Simulation summary

| formula | space group | system | method | remark | result | experiment |
|---|---|---|---|---|---|---|
| Rb6I5Br | C2/m | - | r2SCAN+rVV10 shifted to the HSE06 gap | - | E_onset (direct absorption, α = 1/μm) 4.94 eV; calculated offset of the absorption onset above the band gap 0.02 eV; E_onset (direct absorption, α = 10/μm) 5.86 eV; absorption coefficient at 589 nm from direct transitions 0.00 per μm; ideal solar cell efficiency η (thickness L = 0.5 μm, direct absorption) 0.0 % | - |
| CaHfSi2O7 | C2 | - | r2SCAN | signs depend on the cell's orientation | second-harmonic generation coefficient d22 -0.93 pm/V; second-harmonic generation coefficient d14 -0.84 pm/V; second-harmonic generation coefficient d23 0.57 pm/V; second-harmonic generation coefficient d16 0.08 pm/V | - |
| magnesium orthotellurate | R3 | absolute temperature 300 K | r2SCAN | - | lattice thermal conductivity along the a axis 11 W/(m K); lattice thermal conductivity along [010] 11 W/(m K); κL along c 11 W/(m K) | - |
| Ca2RuZn3 | R-3m | neutral antisite Ca on the Ru sublattice, 24-atom supercell | PBEsol | - | electronic DOS in a window of about ±0.4 eV centered on the Fermi energy 0.562 states/eV per atom | - |
| rhodium trifluoride | R-3c | - | r2SCAN shifted to the HSE06 gap | - | E_onset (direct absorption, α = 1/μm) 3.30 eV; calculated offset of the absorption onset above the band gap 0.15 eV; E_onset (direct absorption, α = 10/μm) 3.40 eV; absorption coefficient at 589 nm from direct transitions 0.00 per μm; ideal solar cell efficiency η (thickness L = 0.5 μm, direct absorption) 2.2 % | - |
| KIn2GaBr4 | P2/m | - | r2SCAN+rVV10 | - | ⟨V_Bader⟩(K) 21.0 Å^3; ⟨V_Bader⟩(In) 31.6 Å^3; ⟨V_Bader⟩(Ga) 25.3 Å^3; ⟨V_Bader⟩(Br) 40.3 Å^3 | - |
| MgHf2O5 | Cmcm | - | r2SCAN | - | distance between the nearest hafnium and oxygen atoms 1.97 Å; distance between the nearest magnesium and oxygen atoms 2.00 Å | - |
| C12H14ClN3 | P-1 | - | r2SCAN+rVV10 | - | E_hull 255 meV atom⁻¹; crystal binding energy relative to isolated atoms 4.72 eV atom⁻¹; density ρ 1.41 g cm⁻³ | - |
| PbLa2S4 | I-42d | - | r2SCAN+rVV10 | - | calculated energy gap 2.42 eV | - |
| ZnAl4As4S | R3m | - | LDA | - | average electron effective mass 0.16 m_0 | - |
| Pd(001) in contact with BeO(10−10) | - | - | r2SCAN+rVV10 | - | metal–substrate distance 2.25 Å | - |
| Ta2MoTe6 | P-6m2 | - | r2SCAN | - | electronic DOS in a window of about ±0.2 eV centered on the Fermi energy 0.566 states/eV per atom | - |
| NiV2Te2O10 | P-1 | - | r2SCAN+U | - | electron density-of-states effective mass 11 m_0; NC (300 K) 8.7e+20 cm^-3; energy distance to the next-lowest conduction band with the same spin orientation 0.00 eV; effective hole mass 1.5 m_0; hole density-of-states effective mass 2.0 m_0; effective density of states in the valence band at 300 K 7.3e+19 cm^-3 | - |
| NiGa5(101) surface | I4/mcm | top layer half a plane of Ga, then Ga | r2SCAN | - | E_surf 0.89 J/m2 | - |
| eta-MgZn2(11-23) surface | P63/mmc | - | r2SCAN | - | E_surf 1.03 J/m2 | - |
| LuVN2 | P63/mmc | - | PET-MAD-S 1.6 (machine-learned potential) | - | frequency of the lowest Γ-point optical mode (negative values denote imaginary frequencies) 84.79 cm⁻¹ | - |
| Fr2Hg3I8 | Cm | - | r2SCAN+rVV10 | - | Bader partial charge averaged over Fr sites 0.84 e; Bader partial charge averaged over Hg sites 0.41 e; Bader partial charge averaged over I sites -0.36 e | - |
| lanthanum niobate | I41/a | vanadium-on-Nb substitution | r2SCAN with HSE06 band edges | further charges may be stable | relaxation energy for hole capture in charge state -1 1.05 eV; average vibrational quantum for hole capture by a center of charge -1 80 meV; lower limit of the Huang-Rhys parameter for hole capture at q = -1 13.1; luminescence band width at 300 K for capture of a hole by the defect with charge -1 0.71 eV | - |
| CrCdInF6 | P312 | - | SevenNet-l3i5 (machine-learned potential) | - | volume 18.0 Å³ per atom | - |
| yttrium heptatantalate | P-6c2 | - | r2SCAN | - | static dielectric constant ε0 38.6 | - |
| BaSrYNbO6 | P-1 | free carriers (electrons) | r2SCAN with spin–orbit coupling | - | S (900 K, doping 1e+18 cm⁻³) -770 uV/K; S (900 K, doping 1e+19 cm⁻³) -571 uV/K; S (900 K, doping 1e+20 cm⁻³) -374 uV/K; S (900 K, doping 1e+21 cm⁻³) -183 uV/K | - |
| K2TlVCl6 | P-1 | - | r2SCAN+U+rVV10 | - | EFG Vzz (V) 7.33 ×10²¹ V/m²; V-site field-gradient asymmetry parameter 0.38; unsigned quadrupole coupling constant (QCC) of V 9.21 MHz; highest V NQR frequency 1.95 MHz | - |
| SrGaTeO5(001) surface | C2/c | top layer O, then Te | r2SCAN | - | workfunction 3.85 eV | - |
| Cr2AgAu9 | P4/mmm | - | r2SCAN | - | Cr atomic magnetic moment μ(Cr) 3.89 μ_B | - |
| Sr3InP3 | Cmce | - | r2SCAN+rVV10 | - | volume 28.3 Å³ per atom | Sr3InP3 (Pnma): volume = 27.47 Å³/atom (diffraction) |
| InGa2As3 | Cc | missing As atom, at (0.36, 0.41, 0.11), Wyckoff 4a | r2SCAN+rVV10 with HSE06 band edges | - | ZPL for capture of a valence-band hole (initial charge state 0) 0.51 eV; relaxation energy for hole capture in charge state 0 0.40 eV; average vibrational quantum for hole capture by a center of charge 0 11 meV; lower limit of the Huang-Rhys parameter for hole capture at q = 0 37.0; crossing-point barrier for nonradiative multiphonon hole capture by the center in charge state 0 0.01 eV | - |
| SrRh6As4 | P-6m2 | - | r2SCAN | - | C11 281 GPa; C12 119 GPa; C13 141 GPa; C33 250 GPa; C44 58.6 GPa | - |
| Hf2TcOs(211) surface | Fm-3m | - | r2SCAN | - | workfunction 3.81 eV | - |
| Hf2Co2Zn(001) surface | Immm | - | r2SCAN | - | E_surf 2.24 J/m2 | - |
| chromium nitride | P63/mmc | - | r2SCAN | - | electron density-of-states effective mass 6.1 m_0; NC (300 K) 3.8e+20 cm^-3; energy distance to the next-lowest conduction band with the same spin orientation 0.00 eV; effective hole mass 2.7 m_0; hole density-of-states effective mass 5.7 m_0; effective density of states in the valence band at 300 K 3.4e+20 cm^-3 | - |
| HgMg2S2Te | P3m1 | - | HSE06 | - | calculated energy gap 0.39 eV | - |
| InSbSe | Cm | free carriers (electrons) | r2SCAN with spin–orbit coupling | - | peak τ-scaled power factor σS²/τ at 300 K 10 ×10¹⁰ W/(m K² s); peak τ-scaled power factor σS²/τ at 600 K 31 ×10¹⁰ W/(m K² s); peak τ-scaled power factor σS²/τ at 900 K 51 ×10¹⁰ W/(m K² s) | - |